Simulation summary

Calculations on Y3Fe13B2 in P6/mmm with r2SCAN with spin–orbit coupling yield a MAE per unit volume of -1.21 MJ/m³, a magnetocrystalline anisotropy energy of -0.14 meV per magnetic atom and a magnetic polarization J (spin only) of 1.35 T.
Calculations on Mn2C in Pnnm with r2SCAN with spin–orbit coupling yield a MAE per unit volume of 0.22 MJ/m³, a magnetocrystalline anisotropy energy of 0.022 meV per magnetic atom, an anisotropy field of 0.29 T, a hardness parameter κ of 0.27, an upper bound on (BH)_max of 383 kJ/m³ and a magnetic polarization J (spin only) of 1.95 T.
Calculations on MnS in Amm2 with r2SCAN with spin–orbit coupling yield a MAE per unit volume of 0.19 MJ/m³ and a magnetocrystalline anisotropy energy of 0.050 meV per magnetic atom.
Calculations on Pd2MnSn in P4/mmm with r2SCAN with spin–orbit coupling yield a MAE per unit volume of -0.51 MJ/m³ and a magnetocrystalline anisotropy energy of -0.21 meV per magnetic atom.
Calculations on Cs2CdVBr6 in Fm-3m with r2SCAN with spin–orbit coupling yield a MAE per unit volume of -0.0068 MJ/m³ and a magnetocrystalline anisotropy energy of -0.013 meV per magnetic atom.
Calculations on Sr2Ni2GeN in Immm with r2SCAN with spin–orbit coupling yield a MAE per unit volume of 0.15 MJ/m³, a magnetocrystalline anisotropy energy of 0.055 meV per magnetic atom and a magnetic polarization J (spin only) of 0.10 T.
With r2SCAN with spin–orbit coupling, we obtain for Ag2FeGaO4 in P-3m1 a MAE per unit volume of 0.23 MJ/m³ and a magnetocrystalline anisotropy energy of 0.14 meV per magnetic atom.
Calculations on Fe4Co3 in R-3m with r2SCAN with spin–orbit coupling yield a MAE per unit volume of -0.24 MJ/m³ and a magnetic polarization J (spin only) of 2.44 T.
Calculations on Ni3Ir in Pmmn with r2SCAN with spin–orbit coupling yield a MAE per unit volume of 5.68 MJ/m³, a magnetocrystalline anisotropy energy of 0.41 meV per magnetic atom, an anisotropy field of 17 T, a hardness parameter κ of 3.10, an upper bound on (BH)_max of 147 kJ/m³ and a magnetic polarization J (spin only) of 0.86 T.
Calculations on ZrFe4P2 in P42/mnm with r2SCAN with spin–orbit coupling yield a MAE per unit volume of 1.11 MJ/m³, a magnetocrystalline anisotropy energy of 0.16 meV per magnetic atom, an anisotropy field of 2.3 T, a hardness parameter κ of 0.97, an upper bound on (BH)_max of 297 kJ/m³ and a magnetic polarization J (spin only) of 1.22 T.
Calculations on Sc2FePt3Si4 in P-4m2 with r2SCAN with spin–orbit coupling yield a MAE per unit volume of 1.19 MJ/m³ and a magnetocrystalline anisotropy energy of 1.2 meV per magnetic atom.
Calculations on FeVO4 in I-4 with r2SCAN with spin–orbit coupling yield a MAE per unit volume of -0.070 MJ/m³ and a magnetocrystalline anisotropy energy of -0.057 meV per magnetic atom.
Calculations on MnAu6Ga in C2/m with r2SCAN with spin–orbit coupling yield a MAE per unit volume of 0.26 MJ/m³, a magnetocrystalline anisotropy energy of 0.22 meV per magnetic atom, an anisotropy field of 1.7 T, a hardness parameter κ of 1.50, an upper bound on (BH)_max of 29 kJ/m³ and a magnetic polarization J (spin only) of 0.38 T.
Calculations on Zr2Co3Cu in P63/mmc with r2SCAN with spin–orbit coupling yield a MAE per unit volume of -0.75 MJ/m³, a magnetocrystalline anisotropy energy of -0.13 meV per magnetic atom and a magnetic polarization J (spin only) of 0.46 T.
With r2SCAN with spin–orbit coupling, we obtain for MnGa in C2/m a MAE per unit volume of 0.25 MJ/m³ and a magnetocrystalline anisotropy energy of 0.044 meV per magnetic atom. Experiment gives MnGa (L1_0, P4/mmm) a magnetic anisotropy constant of 2.17 MJ/m³ (perpendicular anisotropy, highest reported value).
With r2SCAN with spin–orbit coupling, we obtain for MnTi3Se6 in R-3 a MAE per unit volume of -0.45 MJ/m³, a magnetocrystalline anisotropy energy of -0.59 meV per magnetic atom and a magnetic polarization J (spin only) of 0.17 T.
Calculations on La2Co2In in Immm with r2SCAN with spin–orbit coupling yield a MAE per unit volume of 0.67 MJ/m³ and a magnetocrystalline anisotropy energy of 0.24 meV per magnetic atom.
Calculations on FeMoTe2 in P3m1 with r2SCAN with spin–orbit coupling yield a MAE per unit volume of 1.14 MJ/m³ and a magnetocrystalline anisotropy energy of 0.66 meV per magnetic atom.
With r2SCAN with spin–orbit coupling, we obtain for CoIr4Ga3 in I4/mmm a MAE per unit volume of -5.07 MJ/m³, a magnetocrystalline anisotropy energy of -3.4 meV per magnetic atom and a magnetic polarization J (spin only) of 0.26 T.
With r2SCAN with spin–orbit coupling, we obtain for Ti6MnP2 in P-62m a MAE per unit volume of 0.084 MJ/m³, a magnetocrystalline anisotropy energy of 0.070 meV per magnetic atom, an anisotropy field of 0.74 T, a hardness parameter κ of 1.15, an upper bound on (BH)_max of 16 kJ/m³ and a magnetic polarization J (spin only) of 0.28 T.
With r2SCAN with spin–orbit coupling, we obtain for Nb5VSn2 in P-4m2 a MAE per unit volume of -0.25 MJ/m³ and a magnetocrystalline anisotropy energy of -0.23 meV per magnetic atom.
Calculations on TiNiB3 in Cmcm with r2SCAN with spin–orbit coupling yield a MAE per unit volume of 0.16 MJ/m³, a magnetocrystalline anisotropy energy of 0.042 meV per magnetic atom and a magnetic polarization J (spin only) of 0.09 T.
Calculations on FePd4Au5 in C2/m with r2SCAN with spin–orbit coupling yield a MAE per unit volume of 0.47 MJ/m³, a magnetocrystalline anisotropy energy of 0.47 meV per magnetic atom, a hardness parameter κ of 2.64, an upper bound on (BH)_max of 17 kJ/m³ and a magnetic polarization J (spin only) of 0.29 T.
Calculations on Mn(CO3)(SO4) in P21/m with r2SCAN with spin–orbit coupling yield a MAE per unit volume of 0.27 MJ/m³ and a magnetocrystalline anisotropy energy of 0.20 meV per magnetic atom.
With r2SCAN with spin–orbit coupling, we obtain for hexagonal VSi2 a MAE per unit volume of 0.0082 MJ/m³ and a magnetocrystalline anisotropy energy of 0.0019 meV per magnetic atom.
Calculations on Y2FeIr3 in R-3m with r2SCAN with spin–orbit coupling yield a MAE per unit volume of 4.52 MJ/m³.
Calculations on VFeNiPt in I-4m2 with r2SCAN with spin–orbit coupling yield a MAE per unit volume of -4.36 MJ/m³, a magnetocrystalline anisotropy energy of -0.70 meV per magnetic atom and a magnetic polarization J (spin only) of 0.34 T.
With r2SCAN with spin–orbit coupling, we obtain for Mn2CuAu9 in P4/mmm a MAE per unit volume of 0.49 MJ/m³ and a magnetocrystalline anisotropy energy of 0.31 meV per magnetic atom.
With r2SCAN with spin–orbit coupling, we obtain for Li4GaCr3O8 in P2/m a MAE per unit volume of 0.18 MJ/m³ and a magnetocrystalline anisotropy energy of 0.053 meV per magnetic atom.
Calculations on MnPd2Cu in P4/mmm with r2SCAN with spin–orbit coupling yield a MAE per unit volume of -0.29 MJ/m³, a magnetocrystalline anisotropy energy of -0.10 meV per magnetic atom and a magnetic polarization J (spin only) of 0.94 T.
With r2SCAN with spin–orbit coupling, we obtain for MnNb4S8 in P63/mmc a MAE per unit volume of -0.016 MJ/m³, a magnetocrystalline anisotropy energy of -0.024 meV per magnetic atom and a magnetic polarization J (spin only) of 0.18 T. Experimentally, it has a saturation moment per atom of 0.3231 μB (2H-NbS2 intercalate with 2a x 2a Mn superstructure, single crystal, 2 K, SQUID-VSM magnetometry).
With r2SCAN with spin–orbit coupling, we obtain for Fe13Pt3 in Amm2 a MAE per unit volume of 1.21 MJ/m³, a magnetocrystalline anisotropy energy of 0.12 meV per magnetic atom, an anisotropy field of 1.4 T, a hardness parameter κ of 0.56, an upper bound on (BH)_max of 975 kJ/m³ and a magnetic polarization J (spin only) of 2.21 T.